Crystal; Space group; Case; lab value; Method; Result
Ru4CuAl5; P4/mmm; -3% [100] uniaxial strain; -; AM05; average DOS within approximately ±0.2 eV of the Fermi level 0.594 states/eV per atom
Mg2Mn3TiS8; C2/m; -; -; r²SCAN; "elastic stiffness C44 14.9 GPa; elastic stiffness C55 21.5 GPa; elastic stiffness C66 25.8 GPa; elastic stiffness C15 -14.3 GPa; elastic stiffness C25 9.9 GPa; elastic stiffness C35 -4.0 GPa"
NdNi4Cd; F-43m; -; -; r²SCAN; "5d-projected electron count per Nd site in the occupied bands 2.9; Nd 5d-band center vs. EF (occupied states) -2.65 eV; 3d-projected electron count per Ni site in the occupied bands 8.9; Ni 3d-band center vs. EF (occupied states) -1.64 eV; 4d-projected electron count per Cd site in the occupied bands 9.9; Cd 4d-band center vs. EF (occupied states) -9.11 eV"
NpNb2O8; C2/m; -; -; r²SCAN; valence-band separation Ev1 − Ev2 within the VBM spin channel 0.84 eV
CaZrSb; I4/mmm; -; -; r2SCAN+rVV10; mean interband ε″ (800–2500 nm) 14
Gd2B3C2; Cmmm; -; -; HSE; calculated band-gap energy 0.00 eV
thorium oxide sulfide; P4/nmm; r2SCAN-optimized structure; band gap = 2.22 eV (single crystal, single-crystal optical absorption); LC-ωPBE; calculated smallest direct band-gap energy Eg,dir 6.77 eV
TiV2PdN; P4/mmm; -; -; r²SCAN; "G 112 GPa; modulus of elasticity 284 GPa; Poisson's coefficient ν 0.26; density 7.00 g/cm³; inverse volume compressibility 199 GPa; universal elastic anisotropy (AU) 0.15"